| compound | space group | case | method | remark | result | experimental value |
|---|---|---|---|---|---|---|
| Na3AgBr4 | Pm-3m | - | AM05 | doubtful | reciprocal of the direction-averaged inverse hole effective mass 0.572 m₀ | - |
| MgBe2As2 | P-3m1 | - | DFT (LDA) | - | static εr 18 | - |
| Cs2(N3)Br | P4/mmm | - | hybrid DFT (HSE06) | - | calculated electronic band gap 5.1 eV | - |
| zinc-blende InP | F-43m | at 6 GPa | DFT-PBEsol | - | mean phonon thermal conductivity κph at a temperature of 300 K 44.67 W m-1 K-1; mean κ_lat of the monoisotopic crystal at T = 300 K 45.13 W m-1 K-1 | InP (F-43m) at ambient pressure: thermal conductivity = 68 W/(m K) (300 K, handbook value) |
| Mn2Co2RhSb | P-3m1 | transition: Curie | r²SCAN linear response, Monte Carlo | - | linear-response Curie temperature TC 1044 K | - |
| CuNi2TeO6 | P-1 | - | DFT (r2SCAN) | - | density 6.41 g/cc; energy relative to competing phases 20 meV atom⁻¹; cohesive energy 4.31 eV per atom | - |
| PdPtSn2 | P-3m1 | - | DFT (r2SCAN) | - | intrinsic resistivity at 300 K 9 μΩ cm | - |
| rock-salt ScS | Fm-3m | compare: structure | RPBE | - | RPBE band gap 0.00 eV | band gap = 0 eV (metallic, no gap) |